With r²SCAN, we obtain for cerium neptunium oxide (Ce3Np2O10) (R-3m) a calculated density of 8.74 g cm⁻³, a formation energy ΔE_cp relative to the most competing phases of 1 meV atom⁻¹ and a cohesive energy (E_coh) of 6.98 eV atom⁻¹.
Calculations on Ti3O (P-31c) with r2SCAN+rVV10 yield a calculated density of 4.94 g cm⁻³, a cohesive energy (E_coh) of 5.96 eV atom⁻¹ and a density of states at the Fermi level of 0.52 per eV per atom.
With r²SCAN, we obtain for BaAg2SiO4 (I222) a magnetization M of 0.00 μB/atom.
Calculations on titanium vanadium hydride (TiVH3) (Cmmm) with r²SCAN yield an atomic volume of 7.8 Å^3/atom.
Calculations on W2BSi (P-6m2) with r²SCAN yield a ρ(300 K) of 47.7 uOhm cm.
Calculations on B1 cadmium(II) oxide with GGA-PBEsol yield an atomic volume of 13.0 Å^3/atom. Measurements on CdO (Fm-3m) find a volume of 12.94 Å³/atom (diffraction).
With GLLB-SC, we obtain for cadmium mercury zinc telluride (CdHgZnTe3) (Imm2) (biaxially strained by +1.5% in the (001) plane) a directional harmonic mean hole mass ⟨1/m_h*⟩⁻¹ of 0.114 m_0.
With GGA-PBE, we obtain for LiCaBi (Pnma) a calculated density of 5.37 g cm⁻³ and a cohesive energy (E_coh) of 2.84 eV atom⁻¹.
With rev-vdW-DF2, we obtain for a sheet of C (R-3m) (3 layers) a cleaving energy of 0.37 J/m².
Calculations on calcium magnesium zirconium nitride (CaMgZr2N4) (R3m) with DD-r2SCANH with spin-orbit coupling yield a theoretical band gap of 1.88 eV.
Calculations on cadmoselite (cadmium selenide) (biaxially strained by -2% in the (0001) plane) with Stillinger-Weber (force field) yield an atomic volume of 26.9 Å^3/atom. Experimentally, unstrained CdSe (P63mc) has a volume of 28.05 Å³/atom (diffraction).
With GGA-PBEsol, we obtain for ordered AgCd0.5Zn0.5 (P4/mmm) an ω_log of 9.5 meV and a λ⟨ω²⟩ of 42 meV².
Calculations on BaCu2Si2 (I4/mmm) with r²SCAN yield a flat-surface absorptance averaged over the solar spectrum of 47 %, a plasmonic FOM (−Re ε/Im ε) at 555 nm of 0.00, a spectral reflectance at 555 nm of 39 %, a luminous transmittance in daylight (10 nm film) of 41 %, a reflectivity difference ΔR between polarisations at λ = 555 nm of 0 points and a plasma frequency anisotropy ω_p,mid/ω_p,max along the principal axes of 0.84.
With r2SCAN+rVV10, we obtain for NaAlSeS (Ima2) (remark: without LO-TO splitting) a top zone-centre optical mode of 474 cm⁻¹.
Calculations on L10 PtZn (P4/mmm) (at 5 GPa) with DFT-LDA yield a lowest optical phonon frequency at Γ (imaginary shown as negative) of 174.0 cm⁻¹.
Calculations on Sc3SiN (Pm-3m) with GGA-PBE yield an E_form of -1.12 eV atom⁻¹.